DFT results

Q: What does r2SCAN meta-GGA give for CdCo2Ge in Fm-3m?
A: The density of states within about 0.2 eV of the Fermi energy is 0.674 states/eV per atom, the Fermi-surface average of v_F is 4.533 10⁵ m/s, the spin polarization around the Fermi energy is -32.69 % and the maximum local spin moment is 0.961 Bohr magnetons.

Task: estimate the HSE06@PBE result for cubic perovskite HgCsF3 in Pm-3m, cubic.
Answer: calculated band gap 2.5 eV

Q: What does r2SCAN meta-GGA give for TlAs in R-3m, rhombohedral?
A: The density is 8.66 g/cc, the cohesive energy is 2.45 eV per atom and the electronic DOS g(E_F) is 0.46 per eV per atom.

Task: estimate the DFT (PBEsol) result for Al2RhIr in P4/mmm, tetragonal (superlattice with 2/2 periodicity).
Answer: formation energy from the elements -1.0 eV per atom

Task: estimate the PET-MAD-S 1.6+D3(BJ) (machine-learned potential) result for a two-dimensional crystal of Ga2TeSe in P63mc, hexagonal (4L).
Answer: energy of cleavage 0.3 J/m2

Task: estimate the r2SCAN+rVV10 result for Zn2Li3NaCl8 in R-3m, rhombohedral.
Answer: calculated band gap 4.9 eV

Q: What does WC give for c-BN?
A: The m_h* (harmonic average over directions) is 0.531 m0.

Q: What does DFT (PBEsol) give for rock-salt ZrC in Fm-3m, cubic?
A: The density of states within about 0.2 eV of the Fermi energy is 0.154 states/eV per atom, the Fermi-surface average of v_F is 5.585 10⁵ m/s, the intraband plasma frequency ω_p (isotropic average) is 3.169 eV and the bulk resistivity × MFP, directional mean is 31.45 10⁻¹⁶ Ω m².

Task: estimate the DFT (PBEsol) result for NbTi2CN2 in P3m1, trigonal.
Answer: bulk resistivity at room temperature 24 micro-ohm cm

Q: What does r2SCAN meta-GGA give for Al2Pt2Ce in P4/nmm, tetragonal?
A: The density is 10.20 g/cc, the ΔE vs. competing phases is -25 meV/atom, the cohesive energy is 5.68 eV per atom and the electronic DOS g(E_F) is 0.78 per eV per atom.

Task: estimate the r2SCAN+U result for Fe2BaNaO6 in R-3m, rhombohedral.
Answer: calculated direct band gap 0.90 eV

Q: What does DFT (PBE) give for Ta2Lu4O11 in Cm, monoclinic?
A: The total magnetic moment per atom is 0.0 μB per atom.

Task: estimate the DFT (PBEsol) result for IrRhTiMg in F-43m, cubic.
Answer: formation energy from the elements -0.7 eV per atom

Task: estimate the DD-r2SCANH with spin-orbit coupling result for Sr2Se2O7 in P-1, triclinic.
Answer: difference between the lowest direct and fundamental band gaps (E_dir − E_g) in DD-r2SCANH 0.20 eV

Q: What does PBE+D3(BJ) give for a two-dimensional crystal of BiMnSbTe4 in R3m, rhombohedral (1L nanosheet)?
A: The energy of cleavage is 0.5 J/m2.

Task: estimate the r2SCAN meta-GGA result for PbGdLa in P63/mmc, hexagonal.
Answer: maximum local magnetic moment 7.86 Bohr magnetons, saturation magnetization 1.09 T, absolute spin polarisation at the Fermi level 88 % and E(lowest non-FM order) − E(FM) 56 meV per magnetic atom

Task: estimate the r2SCAN+rVV10 result for Tl2Ag2ThTe4 in C2/m.
Answer: formation energy from the elements -0.7 eV per atom

Q: What does DFT-LDA give for fluorite CaF2?
A: The calculated band gap is 7.4 eV.
In experiments on it, the band gap is 12.0 eV (298 K).

Q: What does r2SCAN+U give for Fe4O5 in Cmcm?
A: The cell volume per atom is 10 Å³/atom.
Measurements on it find a volume of 9.94 Å³/atom (diffraction).

Q: What does r2SCAN+rVV10 give for InZn2NaSe4 in R-3m, rhombohedral?
A: The density is 5.23 g/cc, the ΔE vs. competing phases is 27 meV/atom and the cohesive energy is 3.14 eV per atom.

Task: estimate the DFT (PBEsol) result for hexagonal La2O3 ((0001) plane strained biaxially by -3%).
Answer: static dielectric constant 23
In the lab, unstrained La2O3 (P-3m1) shows a static permittivity of 30 (approximate).

Task: estimate the RPBE result for TlHgCa3 in Pmc21, orthorhombic (compare: mixture).
Answer: V_0 (RPBE) 33.42 Å³/atom and energy of formation E_f at the RPBE level -0.333 eV per atom

Task: estimate the r2SCAN meta-GGA result for HfGeS in P4/nmm, tetragonal.
Answer: density 9.02 g/cc, cohesive energy 5.58 eV per atom and electronic DOS g(E_F) 0.128 per eV per atom
Experiment gives it a density of 9.09 g/cm³ (tetragonal, X-ray density).

Task: estimate the vdW-DF2 result for WMgPb2O6 in Fm-3m, cubic (cell parameters taken from Ba2MgWO6).
Answer: calculated minimum direct energy gap 2.259 eV